Calculated properties

- VPtNi [P-6m2]: DFT-PBEsol cell volume per atom 12.7 Å^3/atom
- Na3AlF6 [P21/c]: MS2 cell volume per atom 11.6 Å^3/atom [experimental value: volume = 11.75 Å³/atom (diffraction)]
- LaPt3In2 [Pnma]: DFT-r2SCAN cell volume per atom 20.2 Å^3/atom
- YZn4Ga2 [Cmmm]: DFT-PBEsol cell volume per atom 16.6 Å^3/atom
- Cd6RhO8 [Fm-3m]: DFT-r2SCAN cell volume per atom 13.4 Å^3/atom
- Mn5Ir3 [P-4m2]: DFT-r2SCAN cell volume per atom 13.8 Å^3/atom
- LaPaTe4 [P21/m]: r2SCAN+rVV10 cell volume per atom 32.3 Å^3/atom
- Sc5Co2Cu [I4/mcm]: DFT-r2SCAN cell volume per atom 18.3 Å^3/atom